Compound; Space group; Method; Remark; B/G; Longitudinal speed of sound [km s⁻¹]; Transverse speed of sound [km s⁻¹]; Mean sound speed [km s⁻¹]; Debye temperature TD [K]; κph,min [W m⁻¹ K⁻¹]; experimental value
Mg3PdAu2 intermetallic; #123; DFT-r2SCAN; metallic, and in good metals electrons carry most of the heat; 2.66; 3.92; 1.96; 2.20; 255; 0.66; -
Cd2UO5 (cadmium uranium oxide); #15; DFT-r2SCAN; -; 4.42; 4.37; 1.82; 2.06; 251; 0.75; -
YWN3 (yttrium tungsten nitride); #15; DFT-r2SCAN; -; 1.52; 4.44; 2.63; 2.91; 350; 0.88; -
Ca2NiAsO6; #11; r2SCAN+U; -; 1.96; 7.32; 4.03; 4.49; 610; 1.8; -
NaCoInF6 (sodium cobalt indium fluoride); #163; r2SCAN+U; -; 2.06; 4.18; 2.27; 2.53; 316; 0.85; -
BaTiNiAs2 (barium titanium nickel arsenide); #119; DFT-r2SCAN; -; 2.02; 4.36; 2.38; 2.66; 284; 0.65; -
Ba8IrAg2Au intermetallic; #10; DFT-r2SCAN; metallic, and in good metals electrons carry most of the heat; 2.29; 2.29; 1.20; 1.34; 110; 0.20; -
NbVSi2As2; #99; DFT-r2SCAN; metallic, and in good metals electrons carry most of the heat; 1.42; 6.95; 4.19; 4.63; 556; 1.4; -
SrCaMgSbAs; #36; r2SCAN+rVV10; -; 1.67; 4.42; 2.55; 2.83; 273; 0.56; -
Ti3MoNi intermetallic; #63; DFT-r2SCAN; metallic, and in good metals electrons carry most of the heat; 2.21; 6.18; 3.28; 3.67; 444; 1.2; -
MgTi4Pt5 intermetallic; #123; DFT-r2SCAN; metallic, and in good metals electrons carry most of the heat; 2.05; 4.94; 2.68; 3.00; 358; 0.93; -
V3Mo2Al intermetallic; #123; DFT-r2SCAN; metallic, and in good metals electrons carry most of the heat; 2.07; 6.41; 3.47; 3.88; 474; 1.3; -
ordered Ga0.5Al0.5N; #26; DFT-r2SCAN; -; 1.67; 8.79; 5.08; 5.63; 757; 2.1; -
SmPt2Si2 (samarium platinum silicide); #129; DFT-r2SCAN; metallic, and in good metals electrons carry most of the heat; 3.21; 4.54; 2.13; 2.40; 275; 0.73; -
Mn2GaCrO6; P1; r2SCAN+U; -; 2.68; 7.50; 3.74; 4.20; 581; 1.8; -
DyAuGe (dysprosium gold germanide); #186; DFT-r2SCAN; metallic, and in good metals electrons carry most of the heat; 2.04; 3.86; 2.10; 2.34; 254; 0.59; -
BaCoRuGe2 (barium cobalt ruthenium germanide); #119; DFT-r2SCAN; metallic, and in good metals electrons carry most of the heat; 1.52; 4.13; 2.45; 2.71; 295; 0.67; -
C12H14BiBr5N2; #14; r2SCAN+rVV10; -; 3.45; 2.81; 1.29; 1.45; 180; 0.52; -
Y4N2SeS2; #12; DFT-r2SCAN; -; 1.78; 5.63; 3.19; 3.54; 377; 0.85; -
Ba4Mg3In intermetallic; #123; DFT-r2SCAN; metallic, and in good metals electrons carry most of the heat; 1.53; 3.04; 1.79; 1.99; 172; 0.31; -
half-Heusler HfIrSb; #216; DFT-r2SCAN; -; 2.16; 4.58; 2.45; 2.74; 296; 0.70; -
CaYMg6 intermetallic; #38; DFT-r2SCAN; metallic, and in good metals electrons carry most of the heat; 3.23; 4.86; 2.27; 2.56; 257; 0.60; -
pyrochlore Nd2Zr2O7; -; DFT-r2SCAN; -; 1.86; 6.91; 3.87; 4.31; 532; 1.4; Debye temperature 514 K (pyrochlore, powder, calorimetric, heat capacity)
ScMgTi intermetallic; #129; DFT-r2SCAN; metallic, and in good metals electrons carry most of the heat; 2.13; 5.55; 2.98; 3.33; 357; 0.83; -